{"formula": "tetragonal AlAu₄La₂Ge₃", "sg": "P4̄m2", "xc": "r²SCAN", "unscreened plasma energy of free electrons [eV]": 4.44, "least unscreened plasma energy over polarisations [eV]": 3.54, "lowest plasmon [eV]": 13.06, "sunlight absorbed by an opaque piece [%]": 44, "daylight through a 10 nm film [%]": 23, "width of hyperbolic range [eV]": 0.00}
{"formula": "BiSeO", "sg": "I4/mmm", "xc": "LDA", "formation energy [eV/atom]": -0.98}
{"formula": "tetragonal Zr₃Ba₄O₁₀", "sg": "I4/mmm", "xc": "r2SCANh", "theoretical band gap [eV]": 4.54}
{"formula": "monoclinic Al₃ScYSi₂", "sg": "Cm", "xc": "r²SCAN", "elastic constant (C46) [GPa]": 2.0}
{"formula": "Nb(110) on top of N-terminated Ta₂N(1̄21̄1) (ε-Fe2N type)", "xc": "r2SCAN+rVV10", "work of separation [J/m²]": 4.28, "work of adhesion (at most twice the metal's surface energy) [J/m²]": 4.28, "contact angle [degrees]": 43.3, "spacing [Å]": 1.25}
{"formula": "Pd8Ga2As", "sg": "C2/m", "xc": "r²SCAN", "states at the Fermi level [per eV per atom]": 0.32}
{"formula": "LaPt4Cu", "sg": "P-6m2", "xc": "r²SCAN", "reflectance (450 nm) [%]": 56, "reflectance (550 nm) [%]": 59, "reflectance (633 nm) [%]": 59, "reflectance (650 nm) [%]": 60}
{"formula": "orthorhombic AlGa₆Mg₃", "sg": "Immm", "xc": "r²SCAN", "formation energy [eV/atom]": -0.03}
{"formula": "tetragonal AlGa₄N₄As", "sg": "I4̄m2", "case": "at 10 gigapascals", "xc": "SevenNet-0 (machine-learned potential)", "remark": "doubtful: it relaxed to a cell whose proportions differ from the given one's by over 8%", "lowest optical phonon at the zone centre (negative if imaginary) [cm⁻¹]": 56.97}
{"formula": "cubic TiEuO₃", "sg": "Pm3̄m", "expt.": "TiEuO3 (I4/mcm): saturation moment per atom = 1.386 μB (powder, in a saturating field, 1.3 K, saturation magnetisation above 1.4 T)", "xc": "r²SCAN", "remark": "the magnetic order is undecided", "largest atomic moment [μB]": 6.68, "magnetisation [T]": 0.00, "size of the spin polarisation at Fermi level [%]": 0.00, "lead of parallel spins over the best other order [meV per magnetic atom]": -4}
{"formula": "Cd5SSeTe3", "sg": "R3m", "case": "R3m order with 7% unlike pairs", "xc": "r²SCAN", "formation energy [eV/atom]": -0.61}
{"formula": "orthorhombic La₆BO₆N₃", "sg": "Cmcm", "xc": "r²SCAN", "mean Bader basin volume (La) [Å³]": 18.8, "mean Bader basin volume (B) [Å³]": 2.2, "mean Bader basin volume (O) [Å³]": 15.0, "mean Bader basin volume (N) [Å³]": 15.5}